Calculated properties

Task: estimate the DFT-PBEsol result for GeSi2O6 (C2, #5).
Answer: lattice constant a 8.657 Å, lattice constant b 4.922 Å, lattice constant c 5.522 Å, density 3.174 g/cm³, mean distance to the nearest neighbour 1.650 Å and β of the conventional cell 90.65 °

Q: What does DFT-PBEsol give for InBPSb (R3m, #160)?
A: The lattice constant a is 3.899 Å, the lattice constant c is 19.57 Å, the density is 5.381 g/cm³, the mean distance to the nearest neighbour is 2.187 Å, the shortest distance from P to its first shell of neighbours is 1.950 Å and the longest distance from P to its first shell of neighbours is 1.950 Å.

Q: What does DFT-PBEsol give for InGaAlSb3 (P3m1, #156) (biaxially strained by -2.4% in the (0001) plane)?
A: The lattice constant a is 4.314 Å, the lattice constant c is 10.99 Å, the density is 5.404 g/cm³, the mean distance to the nearest neighbour is 2.661 Å, the shortest distance from Ga to its first shell of neighbours is 2.644 Å and the longest distance from Ga to its first shell of neighbours is 2.649 Å.

Task: estimate the DFT-PBEsol result for Pb2SnSe3 (I4/mmm, #139).
Answer: lattice constant a 4.279 Å, lattice constant c 18.16 Å, density 7.695 g/cm³ and mean distance to the nearest neighbour 2.997 Å

Q: What does DFT-PBEsol give for delta-AuSn (P63/mmc, #194) (biaxially strained by +1% in the (11-20) plane)?
A: The lattice constant a is 4.352 Å, the lattice constant c is 5.596 Å, the density is 11.57 g/cm³, the mean distance to the nearest neighbour is 2.830 Å, the shortest distance from Au to its first shell of neighbours is 2.798 Å and the longest distance from Au to its first shell of neighbours is 2.864 Å.
In experiments on unstrained AuSn (NiAs type, P63/mmc), a = 4.32, c = 5.52 Å. In experiments on unstrained AuSn (δ, P63/mmc), the density is 11.7 g/cm³.

Q: What does DFT-r2SCAN give for HfSiC2 (P-4m2, #115) (biaxially strained by +1% in the (001) plane)?
A: The lattice constant a is 3.333 Å, the lattice constant c is 4.750 Å, the density is 7.256 g/cm³, the mean distance to the nearest neighbour is 2.005 Å, the shortest distance from Si to its first shell of neighbours is 1.959 Å and the longest distance from Si to its first shell of neighbours is 1.959 Å.

Q: What does DFT-r2SCAN give for SiGe (Pmma, #51) (biaxially strained by -1.5% in the (001) plane)?
A: The lattice constant a is 3.862 Å, the lattice constant b is 3.867 Å, the lattice constant c is 5.603 Å, the density is 3.997 g/cm³, the mean distance to the nearest neighbour is 2.369 Å and the shortest distance from Si to its first shell of neighbours is 2.353 Å.

Q: What does DFT-PBEsol give for cubic perovskite LiBaF3 (at p = 4 GPa)?
A: The lattice constant a is 3.896 Å, the density is 5.652 g/cm³, the mean distance to the nearest neighbour is 2.109 Å, the shortest distance from F to its first shell of neighbours is 1.948 Å, the longest distance from F to its first shell of neighbours is 1.948 Å and the change in volume is -4.416 %.
In experiments on LiBaF3 (Pm-3m) at ambient pressure, the density is 5.237 g/cm³ (single crystal, 293 K, X-ray density). In experiments on LiBaF3 (inverse cubic perovskite, Pm-3m) at ambient pressure, a = 3.996 Å (X-ray powder diffraction).

Task: estimate the DFT-PBEsol result for PtS (P42/mmc, #131) (biaxially strained by -2% in the (001) plane).
Answer: lattice constant a 3.400 Å, lattice constant c 6.175 Å, density 10.57 g/cm³, mean distance to the nearest neighbour 2.296 Å, shortest distance from Pt to its first shell of neighbours 2.296 Å and longest distance from Pt to its first shell of neighbours 2.296 Å
In experiments on unstrained PtS (cooperite, P42/mmc), the density is 10.254 g/cm³ (298 K, X-ray diffraction). In experiments on unstrained PtS (cooperite, tetragonal, P42/mmc), a = 3.47, c = 6.11 Å.

Q: What does PBE+D3(BJ) give for SnSSe (Cm, #8) (uniaxially strained by +1% along [010])?
A: The lattice constant a is 24.46 Å, the lattice constant b is 3.791 Å, the lattice constant c is 6.483 Å, the density is 5.265 g/cm³, the mean distance to the nearest neighbour is 2.633 Å and the shortest distance from Sn to its first shell of neighbours is 2.586 Å.

Task: estimate the DFT-r2SCAN result for Ga(Ge) (3-fold site) in Cr3Ge2 (P-6m2, #187) (1/12 substitution).
Answer: lattice constant a 4.056 Å, lattice constant c 4.801 Å, mean distance from the doped site to its 3 nearest neighbours 2.353 Å and change in volume per atom 0.031 %

Task: estimate the DFT-PBEsol result for AgAlS2 (P3m1) (-0.75% uniaxial strain along [0001]).
Answer: lattice constant a 3.504 Å, lattice constant c 6.706 Å, density 4.633 g/cm³, mean distance to the nearest neighbour 2.395 Å, shortest distance from Ag to its first shell of neighbours 2.382 Å and longest distance from Ag to its first shell of neighbours 2.637 Å
As measured, unstrained AgAlS2 (chalcopyrite, I-42d) has a density of 3.94 g/cm³. As measured, unstrained AgAlS2 (P3m1) has a = 3.5, c = 6.84 Å (diffraction).

Task: estimate the DFT-PBEsol result for AlCu (P-6m2, #187).
Answer: lattice constant a 2.752 Å, lattice constant c 4.033 Å, density 5.684 g/cm³, mean distance to the nearest neighbour 2.567 Å and shortest distance between two atoms 2.567 Å
Experimentally, AlCu (η, C2/m) has a density of 5.31 g/cm³.

Q: What does DFT-PBEsol give for hexagonal Li3P (P63/mmc) (-1% biaxial strain in the (11-20) plane) (remark: doubtful)?
A: The lattice constant a is 4.169 Å, the lattice constant c is 7.426 Å, the mean distance to the nearest neighbour is 2.434 Å, the shortest distance from Li to its first shell of neighbours is 2.405 Å and the longest distance from Li to its first shell of neighbours is 2.724 Å.
In experiments on unstrained Li3P (Na3As type, P63/mmc), a = 4.26, c = 7.58 Å.

Task: estimate the DFT-r2SCAN result for CdHgSe2 (P3m1, #156).
Answer: lattice constant a 4.363 Å, lattice constant c 7.116 Å, density 6.667 g/cm³ and mean distance to the nearest neighbour 2.667 Å

Task: estimate the DFT-PBEsol result for wurtzite InN (P63mc, #186) (uniaxially strained by -1% along [0001]).
Answer: lattice constant a 3.551 Å, lattice constant c 5.664 Å, density 6.919 g/cm³, mean distance to the nearest neighbour 2.157 Å, shortest distance from In to its first shell of neighbours 2.157 Å and longest distance from In to its first shell of neighbours 2.162 Å
Experiment gives unstrained InN (wurtzite, P63mc) a = 3.545, c = 5.703 Å (298 K) and a density of 6.78 g/cm³.

Task: estimate the DFT-PBE result for 2H-CuAlO2 (P63/mmc, #194).
Answer: lattice constant a 2.884 Å, lattice constant c 11.41 Å, density 4.951 g/cm³ and mean distance to the nearest neighbour 1.894 Å
Experimentally, CuAlO2 (P63/mmc) has a = 2.863, c = 11.314 Å. Experimentally, CuAlO2 (rhombohedral, R-3m) has a density of 5.104 g/cm³ (X-ray).

Task: estimate the DFT-PBE result for Y2Ni3Ge3Si2 (Ibam).
Answer: lattice constant a 9.734 Å, lattice constant b 11.36 Å and lattice constant c 5.782 Å

Q: What does DFT-PBEsol give for merenskyite (PdTe2) (biaxially strained by -2.4% in the (0001) plane)?
A: The lattice constant a is 3.943 Å, the lattice constant c is 5.224 Å, the density is 8.538 g/cm³, the mean distance to the nearest neighbour is 2.680 Å, the shortest distance from Te to its first shell of neighbours is 2.680 Å and the longest distance from Te to its first shell of neighbours is 2.680 Å.
Measurements on unstrained PdTe2 (Cd(OH)2 (C6) type, P-3m1) find a density of 8.3 g/cm³ (single crystal, X-ray density). Measurements on unstrained PdTe2 (CdI2 type (C6), P-3m1) find a = 4.03, c = 5.12 Å.

Task: estimate the DFT-PBEsol result for CaAlSiH (P3m1, #156).
Answer: lattice constant a 4.120 Å, lattice constant c 4.550 Å, density 2.386 g/cm³ and mean distance to the nearest neighbour 2.088 Å
Experiment gives CaAlSiH (P3m1) a = 4.133, c = 4.761 Å (powder).

Task: estimate the DFT-PBEsol result for diamond cubic Sn (uniaxially strained by -2% along [111]).
Answer: lattice constant a 6.521 Å, density 5.691 g/cm³, mean distance to the nearest neighbour 2.812 Å, shortest distance from Sn to its first shell of neighbours 2.812 Å, longest distance from Sn to its first shell of neighbours 2.828 Å and mean transverse strain 0.528 %
When unstrained Sn (Fd-3m) is measured, a = 6.489 Å (298 K, semiconducting form). When unstrained Sn (gray tin, Fd-3m) is measured, the density is 5.75 g/cm³.

Task: estimate the DFT-PBEsol result for LiInO2 (I41/amd, #141) (biaxially strained by +1% in the (001) plane).
Answer: lattice constant a 4.383 Å, lattice constant c 9.131 Å, density 5.823 g/cm³, mean distance to the nearest neighbour 2.172 Å, shortest distance from In to its first shell of neighbours 2.165 Å and longest distance from In to its first shell of neighbours 2.194 Å
Measurements on unstrained LiInO2 (I41/amd) find a = 4.312, c = 9.342 Å (single crystal, diffraction).

Task: estimate the DFT-PBEsol result for Ba2N (R-3m) (+2% biaxial strain in the (0001) plane).
Answer: lattice constant a 4.006 Å, lattice constant c 22.29 Å, density 4.641 g/cm³, mean distance to the nearest neighbour 2.735 Å, shortest distance from Ba to its first shell of neighbours 2.735 Å and longest distance from Ba to its first shell of neighbours 2.735 Å
When unstrained Ba2N (R-3m) is measured, a = 4.029, c = 22.425 Å (293 K, diffraction).

Q: What does DFT-PBEsol give for WC-type ZrS (P-6m2, #187)?
A: The lattice constant a is 3.413 Å, the lattice constant c is 3.429 Å, the density is 5.917 g/cm³ and the mean distance to the nearest neighbour is 2.612 Å.
Measurements on ZrS (P-6m2) find a = 3.446, c = 3.445 Å (powder).